r²SCAN run on In3S4 (R-3m, #166) finished: average volume per atom = 23.0 Å³/atom [expt.: In3S4 (Fd-3m): volume = 22.02 Å³/atom (diffraction)]
HSE06 run on Li2AgSn (F-43m, #216) finished: density of electronic states g(E) within roughly 0.2 eV on either side of the Fermi level = 0.235 states/eV per atom, mean carrier speed at the Fermi energy = 11.61 10⁵ m/s
RPBE run on Cu2HgGa (P4/nmm, #129), (001)-oriented surface, slab: large (remark: relaxed again to a volume 10% larger than its try's) finished: E_ads of OOH (RPBE) = 4.28 eV
PBEsol+DMFT run on Ir4NiCu (P3m1, #156), on the lattice of Co4NiCu finished: largest persistent d-electron local moment in the paramagnet = 0.111 μB, maximum equal-time d-shell moment = 1.015 μB, quasiparticle mass enhancement = 1.105
r2SCAN + SOC run on zirconium trisulfide (Cmcm, #63) (remark: The undoped crystal's own electrons and holes change the coefficient by 10 μV/K or more up to 10¹⁸ per cm³ at 900 K, and the second set's often at heavier doping and lower temperature too. Those values hang on the gap, and on giving electrons and holes the same relaxation time. r2SCAN usually makes a gap too narrow. HSE06 gives these bands a gap of 1.82 eV) finished: σ/τ at zero doping and T = 900 K = 0.0037 ×10¹⁸ per Ω m s
r²SCAN run on Ag2Au6Ge (Cmmm) finished: C_abs/V of a small sphere in water (400–700 nm) = 24 μm²/μm³, C_abs/V of a small sphere in water (700–1350 nm) = 2.0 μm²/μm³
r2SCAN+U run on MnAl2Sb2(PO4)6 (R-3, #148) finished: formation energy from the elements = -2.47 eV per atom
r²SCAN run on Ti2IrAl (F-43m, #216) finished: 450 nm reflectance = 51 %, 550 nm reflectance = 60 %, 633 nm reflectance = 56 %, 650 nm reflectance = 56 %
r2SCAN shifted to the HSE06 gap run on AgCd2(PO4)2 (P-1, #2) finished: principal index of refraction at λ = 589 nm with vibration direction 19° from c = 1.75, refractive index at 589 nm for light polarized at 19° to b = 2.08, RI at 589 nm (vibration direction 36° from a) = 2.14
HSE06 + SOC run on Al5P3Se3 (Pmm2, #25), mobile electrons finished: S at carrier concentration 1e+18 cm⁻³ and T = 900 K = -589 uV/K, S at carrier concentration 1e+19 cm⁻³ and T = 900 K = -393 uV/K, S at carrier concentration 1e+20 cm⁻³ and T = 900 K = -213 uV/K, S at carrier concentration 1e+21 cm⁻³ and T = 900 K = -79 uV/K
r²SCAN run on Ca2CuGeSi2 (Fmmm, #69) finished: average volume per atom = 20.6 Å³/atom
r2SCAN + SOC run on NaPdPS4 (I4/mcm, #140), hole transport (remark: The undoped crystal's own electrons and holes change the coefficient by 10 μV/K or more up to 10¹⁸ per cm³ at 900 K, and the second set's often at heavier doping and lower temperature too. Those values hang on the gap, and on giving electrons and holes the same relaxation time. r2SCAN usually makes a gap too narrow. HSE06 gives these bands a gap of 2.25 eV) finished: S at carrier concentration 1e+18 cm⁻³ and T = 900 K = 698 uV/K, S at carrier concentration 1e+19 cm⁻³ and T = 900 K = 514 uV/K, S at carrier concentration 1e+20 cm⁻³ and T = 900 K = 318 uV/K, S at carrier concentration 1e+21 cm⁻³ and T = 900 K = 139 uV/K